Q: What does r2SCAN give for orthorhombic yttrium aluminum silicide (Y2AlSi) in Pmc2_1, no. 26?
A: The electrons per atom (filled shells, Y 4d) is 2.1, the band centre from the Fermi level (filled shells, Y 4d) is -1.66 eV, the electrons per atom (filled shells, Al 3p) is 2.3, the band centre from the Fermi level (filled shells, Al 3p) is -2.22 eV, the electrons per atom (filled shells, Si 3p) is 3.1 and the band centre from the Fermi level (filled shells, Si 3p) is -2.51 eV.

Q: What does r2SCAN+rVV10 give for a Mo2GaC(0001)/CaMg2Sb2(0001) junction (remark: this method failed a lab check: work of separation)?
A: The work of separation is 2.30 J/m².

Task: estimate the PBEsol result for monoclinic sodium scandium chromium selenide (Na2ScCrSe4) in P2/m, no. 10 (spins 120° spiral).
Answer: mean distance to the nearest neighbour 2.675 Å

Task: estimate the r2SCAN+rVV10 result for amorphous Hf26.3Al5.1Zr2.7O65.8 (remark: a learned potential made the glass).
Answer: harmonic heat capacity (100 K) 0.122 J/(g K), harmonic heat capacity (150 K) 0.184 J/(g K), harmonic heat capacity (200 K) 0.234 J/(g K), harmonic heat capacity (250 K) 0.273 J/(g K), harmonic heat capacity (300 K) 0.301 J/(g K) and harmonic heat capacity (400 K) 0.338 J/(g K)

Q: What does r2SCAN+U give for NiInAtO6 in P42nm?
A: The volume is 12.2 Å³ per atom.

Q: What does r2SCAN+rVV10 give for hexagonal yttrium platinum sulfide (Y8PtS3) in P6_3mc, no. 186?
A: The computed band gap is 0.00 eV.

Task: estimate the r2SCAN+U result for NiFeTa4O12 in Cmmm.
Answer: formation energy -2.83 eV per atom

Task: estimate the GW (G0W0 from r2SCAN) result for chalcopyrite magnesium silicon arsenide (+2.25% shear strain between [100] and [001]).
Answer: computed band gap 1.86 eV
In the lab, unstrained MgSiAs2 (I-42d) shows an optical gap of 1.83 eV (at an unstated temperature).

Q: What does r2SCAN+rVV10 give for triclinic potassium bismuth copper sulfide (KBiCu2S3) in P-1, no. 2?
A: The density is 5.13 g/cm³, the energy above competing phases is 43 meV/atom and the cohesive energy is 3.58 eV/atom.

Task: estimate the BLYP result for Tl3CuNb2Se12 in P21/c (remark: it relaxed far from the starting structure).
Answer: volume 35.6 Å³ per atom
Experimentally, it has a volume of 26.09 Å³/atom (175 K, diffraction).

Task: estimate the OFR2 result for sylvanite AgAuTe4.
Answer: bulk modulus 35 GPa
In experiments on AgAuTe4 (P2/c), the bulk modulus is 41.1 GPa (low-pressure monoclinic P2/c, single crystal, 300 K, high-pressure XRD).

Q: What does r2SCAN give for orthorhombic intermetallic ScMgGa4 in Immm, no. 71?
A: The field gradient Vzz (Sc) is 1.62 ×10²¹ V/m², the field gradient's asymmetry (Sc) is 0.36, the quadrupole coupling size (Sc) is 8.64 MHz, the highest NQR line (Sc) is 1.83 MHz, the field gradient Vzz (Mg) is 1.50 ×10²¹ V/m² and the field gradient's asymmetry (Mg) is 0.31.